formula, symmetry, case, experiment, theory, remark, result
intermetallic Sc4MgCu5, P4/mmm, -, -, DFT-r2SCAN, -, theoretical bandgap 0.00 eV
Heusler Co2MnSi, Fm-3m, -, volume 11.09 Å³/atom (diffraction), DFT (LDA), -, atomic volume 10.4 Å³/atom
tetragonal Ti5Se4(100)/cubic ZnSe(110) junction, -, -, -, r2SCAN+rVV10, -, minimum distance across the interface d_min 2.86 Å; potential step due to the interface dipole -0.821 eV
ordered Ga0.5Al0.5Sb, P-4m2, -, -, "HSE06 with spin-orbit coupling where it matters, at 300 K", -, n-type DOS effective mass m_d* at the HSE06 level 0.24 m0
zirconium tin silicide (Zr5SnSi2), I4/mcm, -, -, DFT-r2SCAN, -, DOS at E_F with SOC 0.80 per eV per atom
BaSnGeAs2, P42mc, "temperature: 300, bands: hse06, carriers: electrons, doping: 19", -, "strained cells' levels (r2SCAN, without spin-orbit coupling)", -, CBM deformation potential E_def 1.0 eV
scheelite CaWO4(001)/monoclinic BiVO4(010) junction, -, -, -, r2SCAN+rVV10, -, W_sep 1.35 J/m^2; minimum distance across the interface d_min 2.46 Å; potential step due to the interface dipole -0.455 eV
TaO(PO4), P4/n, -, -, DFT-r2SCAN, -, "theoretical smallest direct band-gap energy E_g,dir 4.79 eV; theoretical band gap including spin-orbit coupling 4.33 eV"
KNaLiAg3P2, R3m, -, -, DFT (LDA), -, hole conductivity effective mass (directional harmonic mean) 0.197 m0; 50th-percentile optical transition energy 2.110 eV
intermetallic Nb3V2Zn, Cmmm, -, -, HSE03, doubtful: it relaxed to a cell whose proportions differ from the given one's by over 8%, theoretical bandgap 0.00 eV
intermetallic TiMnPt2, I4/mmm, -, -, RPA@PBEsol, doubtful: it includes the strain energy of another functional's geometry, formation energy per atom -0.81 eV/atom
ordered In0.75Al0.25N, Cm, -, -, a fit to the RPA's screening (on r2SCAN's bands), -, inverse screening length 1.34 Å⁻¹
lithium calcium plutonium sulfide (LiCa2PuS4), P2/m, -, -, DFT-HSE06, -, theoretical bandgap 1.61 eV
C4HClN2S2, P21/c, -, -, r2SCAN with spin–orbit coupling, -, valence-band spin splitting 0.00 meV; coefficient α of the SOC-induced valence-band spin splitting 0.00 eV Å; spin splitting Δ_CB 0.00 meV; spin-splitting strength α in the conduction band 0.00 eV Å
L10 PtZn, -, -, -, DFT-r2SCAN, -, Pt 5d partial density of states at the Fermi level per eV per Pt atom 0.17; Zn 3d partial density of states at the Fermi level per eV per Zn atom 0.008
C2H5ClZn, Pbca, -, -, r2SCAN+rVV10, -, energy above the hull (EAH) 103 meV atom⁻¹; cohesive energy of the solid 3.66 eV/atom; density ρ 2.24 g/cm^3